| Compound | Space group | Case | lab value | Functional | Cell volume per atom [Å^3/atom] |
|---|---|---|---|---|---|
| cubic Ag5La | F-43m | - | - | PBEsol | 19.7 |
| orthorhombic CoFeTa | Imma | - | - | r²SCAN | 13.1 |
| monoclinic C3H5KO4 | P21/c | - | - | r²SCAN+rVV10 | 9.7 |
| tetragonal ZnIr4Nb5 | P4/mmm | - | - | r²SCAN | 15.9 |
| tetragonal Zr4SiGe | I422 | - | - | LDA | 18.7 |
| tetragonal CdAgY2 | P4/mmm | +2.4% biaxial strain in the (001) plane | - | BLYP | 26.4 |
| tetragonal BeCu2GeTe4 | I-42m | - | - | r²SCAN+rVV10 | 25.3 |
| tetragonal Sn4Pt3NiLa2 | P-4m2 | - | - | r²SCAN | 22.3 |
| orthorhombic Ta2O5 | Pmmn | +0.8% biaxial strain in the (100) plane | unstrained Ta2O5 (Pmmm): volume = 12.73 Å³/atom (diffraction) | r²SCAN+rVV10 | 13.9 |
| orthorhombic HfSrO3 | Pnma | - | - | PBE | 13.9 |
| rhombohedral IrCsS2 | R3m | - | - | PBEsol | 21.8 |
| orthorhombic TlCs2PO4 | Imm2 | - | - | r²SCAN+D3(BJ)-ATM | 21.1 |